Simulation summary

- Ni3In [P63/mmc]: PBEsol+DMFT linear specific heat coefficient γ 28.112 mJ/(mol K²); vs experiment: Sommerfeld coefficient = 51.6 mJ/(mol K²) (with the phonons' share taken from Ni₃Sn, at a low temperature, from the heat capacity, on a sintered polycrystal)
- ZnNiV4 [P4/mmm]: PBEsol+DMFT linear specific heat coefficient γ 20.424 mJ/(mol K²)
- Zn2RhY3 [P4/mmm]: PBEsol+DMFT linear specific heat coefficient γ 9.570 mJ/(mol K²)
- Cu2Ag2Co3 [I4mm]: PBEsol+DMFT linear specific heat coefficient γ 152.18 mJ/(mol K²)
- MnGaB [Cmmm]: PBEsol+DMFT linear specific heat coefficient γ 6.909 mJ/(mol K²)
- Zn4CoTi5 [P4/mmm]: PBEsol+DMFT linear specific heat coefficient γ 18.30 mJ/(mol K²)
- IrMn3 [I4/mmm], (001) in-plane biaxial strain of +1.2%: PBEsol+DMFT linear specific heat coefficient γ 38.280 mJ/(mol K²)
- CoAgTe2 [R-3m]: PBEsol+DMFT linear specific heat coefficient γ 5.016 mJ/(mol K²)
- InNi2CoSb [P-6m2], (11-20) face, thickness t = 4.1 Å: PBEsol+DMFT linear specific heat coefficient γ 19.085 mJ/(mol K²)
- FeMnTa2 [Fm-3m], (110) face, thickness t = 4.3 Å: PBEsol+DMFT linear specific heat coefficient γ 21.380 mJ/(mol K²)
- Ni2AuZn [I4/mmm], -1.5% biaxial strain in the (001) plane: PBEsol+DMFT linear specific heat coefficient γ 12.708 mJ/(mol K²)
- TcCaBa2O6 [I4/m]: PBEsol+DMFT linear specific heat coefficient γ 26.30 mJ/(mol K²)
- Al5CoY [P4/mmm]: PBEsol+DMFT linear specific heat coefficient γ 4.627 mJ/(mol K²)
- CoCr5 [Cmmm], keeping the V5Co lattice: PBEsol+DMFT linear specific heat coefficient γ 63.48 mJ/(mol K²)
- Al3Ru4W [P4/mmm]: PBEsol+DMFT linear specific heat coefficient γ 5.728 mJ/(mol K²)
- RhCu2I6 [R-3]: PBEsol+DMFT linear specific heat coefficient γ 37.611 mJ/(mol K²)
- Ga2Fe [Fm-3m]: PBEsol+DMFT (remark: not the ground state) linear specific heat coefficient γ 13.959 mJ/(mol K²)
- Mo2STe3 [P3m1], +2% biaxial strain in the (0001) plane: PBEsol+DMFT linear specific heat coefficient γ 1.356 mJ/(mol K²)
- A15 SnV3: PBEsol+DMFT linear specific heat coefficient γ 20.896 mJ/(mol K²)
- Ni2GaSb [P-6m2], on the lattice of Ni2SnSb: PBEsol+DMFT linear specific heat coefficient γ 7.216 mJ/(mol K²)
- Ga4Co2RuY [R-3m]: PBEsol+DMFT linear specific heat coefficient γ 11.464 mJ/(mol K²)
- RhIrBaO6 [P-31c]: PBEsol+DMFT linear specific heat coefficient γ 7.659 mJ/(mol K²)
- ordered VS0.8Se1.2 [P3m1], keeping the Sn5S4Se6 lattice: PBEsol+DMFT linear specific heat coefficient γ 62.46 mJ/(mol K²)
- Pd8SbP2 [C2/m]: PBEsol+DMFT linear specific heat coefficient γ 9.21 mJ/(mol K²)
- Ni2PtCo2 [I4/mmm]: PBEsol+DMFT linear specific heat coefficient γ 88.50 mJ/(mol K²)
- ordered W0.375Mo0.625 [Im-3m]: PBEsol+DMFT linear specific heat coefficient γ 1.429 mJ/(mol K²)
- IrTiSc [Pnma]: PBEsol+DMFT linear specific heat coefficient γ 8.166 mJ/(mol K²)
- 1T-VS2, +2.4% [11-20] uniaxial strain, lateral dimensions fixed: PBEsol+DMFT linear specific heat coefficient γ 11.898 mJ/(mol K²)
- FeRuLa2Si4 [Amm2], (010) face, thickness t = 6.3 Å: PBEsol+DMFT linear specific heat coefficient γ 24.784 mJ/(mol K²)
- TiCuP2 [P4/nmm]: PBEsol+DMFT linear specific heat coefficient γ 4.004 mJ/(mol K²)
- Sn2CuAu2Co [Immm], under uniaxial strain of +0.75% in the [100] direction: PBEsol+DMFT (remark: not the ground state) linear specific heat coefficient γ 17.724 mJ/(mol K²)
- Cu3NCl2I [Pm]: PBEsol+DMFT linear specific heat coefficient γ 8.120 mJ/(mol K²)